Crystal & Space group & Case & Theory & Remark & Result & lab value \\
\hline
RbMoTeO$_6$ & #149 & - & r2SCAN-L & - & calculated E$_g$ 0.00 eV & - \\
ZrSiC$_2$ & #156 & -1.5% (0001) biaxial strain & DFT-r2SCAN & - & harmonic mean of the directional hole effective masses 0.280 m₀; total energy per atom referenced to zero strain 5.706 meV per atom; half-trace of the in-plane stress tensor (compression negative) -4.652 GPa & - \\
KAsIF$_3$ & #2 & - & DFT-r2SCAN & - & average electron effective mass 4.70 m₀ & - \\
KCdPuBr$_6$ & #163 & - & r2SCAN+rVV10 shifted to the HSE06 gap & - & refractive index in the long-wavelength limit 1.73; electronic contribution to the dielectric constant 3.00; refractive index at 589 nm 1.76; long-wavelength refractive-index anisotropy 0.028; birefringence (λ = 589 nm) 0.032; V$_d$ 40 & - \\
barium cuprate (BaCuO$_2$) & #63 & - & DFT-r2SCAN & - & average electron effective mass 2.90 m₀ & - \\
MnScF$_7$ & #4 & - & r2SCAN+U & - & bulk/shear modulus ratio 1.25; longitudinal elastic wave velocity (v$_l$) 5.40 km s⁻¹; transverse sound velocity 3.36 km s⁻¹; Debye velocity 3.70 km s⁻¹; Debye temperature 482 K; amorphous limit of the lattice thermal conductivity 1.3 W m-1 K-1 & - \\
amorphous Ta71Si22Ti7 oxide & - & - & DFT-r2SCAN & a learned potential made the glass & static relative permittivity 14.521 & - \\
CaCuRhF$_6$ & #102 & - & r2SCAN shifted to the HSE06 gap & - & calculated absorption onset energy minus bandgap 0.04 eV; direct absorption edge (α = 10 μm⁻¹) 1.84 eV; α$_{direct}$ at λ = 589 nm 57 per μm; theoretical maximum power conversion efficiency of a 0.5 μm thick solar cell from direct absorption 26.6 % & - \\
LaIr2SnSb & P4/nmm & - & DFT-r2SCAN & - & minimum Ir–Sb interatomic distance 2.56 Å; minimum Ir–Sn interatomic distance 2.67 Å; minimum La–Ir interatomic distance 3.37 Å & - \\
bismuth selenoiodide (BiSeI) & #12 & - & r2SCAN+D4 & - & calculated minimum direct energy gap 1.757 eV & BiSeI (Pnma): smallest direct gap 1.39 eV (film, room-temperature photoluminescence peak) \\
ZnTiMoO$_6$ & #146 & - & r2SCANh, of the electrons alone, at long wavelengths & - & birefringence 0.395; index of refraction 2.211 & - \\
thallium lead iodide (TlPbI$_3$) & #140 & - & DFT-r2SCAN & - & average electron effective mass 0.19 m₀ & - \\
SrIn$_2$I$_8$ & #12 & - & r2SCAN+rVV10 & - & electric field gradient V$_{zz}$ at Sr -1.21 ×10²¹ V/m²; (V$_{xx}$ − V$_{yy}$)/V$_{zz}$ at the Sr site 0.17; magnitude of the Sr quadrupole coupling constant 8.94 MHz; highest Sr NQR frequency 1.49 MHz; electric field gradient V$_{zz}$ at In -5.05 ×10²¹ V/m²; (V$_{xx}$ − V$_{yy}$)/V$_{zz}$ at the In site 0.54 & - \\
fcc Cu(111) grown on hexagonal LaGa$_2$(0001) & - & - & r2SCAN+rVV10 & - & work of interfacial separation 2.84 J m-2; shortest distance across the interface 2.56 Å; ΔΦ (Cu relative to LaGa$_2$) 0.709 eV & - \\
CrSbS & #198 & - & DFT-r2SCAN & - & bulk/shear modulus ratio 1.49; longitudinal elastic wave velocity (v$_l$) 5.21 km s⁻¹; transverse sound velocity 3.10 km s⁻¹; Debye velocity 3.43 km s⁻¹; Debye temperature 376 K; amorphous limit of the lattice thermal conductivity 0.86 W m-1 K-1 & - \\
Sr$_6$Y$_2$Ga$_4$O$_{15}$ & #5 & - & DFT-r2SCAN & - & volume per atom 14.9 A^3/atom & - \\
calcium thiogallate (CaGa$_2$S$_4$) & #70 & V$_\text{Ca}$, 8b site (0.12, 0.12, 0.62), under growth conditions most favorable to the defect & r2SCAN with HSE06 band edges & further charges may be stable & E$_{form}$ at the VBM (q = +3) 1.20 eV; E$_{form}$ at the VBM (q = +2) 0.97 eV; E$_{form}$ at the VBM (q = +1) 2.12 eV; E$_{form}$ at the VBM (q = 0) 2.26 eV; E$_{form}$ at the VBM (q = -2) 4.31 eV & - \\
SrMg$_2$Ti$_2$O$_7$ & #44 & - & DFT-r2SCAN & - & minimum Ti–O interatomic distance 1.81 Å; minimum Mg–O interatomic distance 2.00 Å; minimum Sr–O interatomic distance 2.68 Å & - \\
CrMo$_2$Se$_2$S$_4$ & #160 & - & DFT-r2SCAN & - & Curie–Weiss temperature -1420 K & - \\
glassy LaAlO$_3$ & - & C$_\text{Al}$ & DFT-HSE06 & this method missed its lab check; a learned potential made the glass & standard deviation over sites of the vertical charge transition level above the VBM, charge 0 to +1 0.25 eV; standard deviation over sites of the vertical charge transition level above the VBM, charge -1 to 0 0.30 eV & - \\
Co$_2$MnSn & #123 & - & DFT-r2SCAN & - & magnitude of the spin contribution to the cobalt magnetic moment in the presence of SOC 1.03 μ_B; magnitude of the spin contribution to the manganese magnetic moment in the presence of SOC 3.43 μ_B; total spin moment M$_{spin}$ with spin–orbit coupling (SOC) 5.13 μB per formula unit & - \\
Hf4Al2Si3Ge & Cm & - & SOGGA & - & volume per atom 16.5 A^3/atom & - \\
Zr$_3$Cu$_4$Ga$_2$ & #12 & - & DFT-r2SCAN & - & N(E$_F$) 0.60 per eV per atom & - \\
W$_2$MoAl$_8$ & #12 & - & DFT-r2SCAN & - & enthalpy of formation -0.26 eV per atom & - \\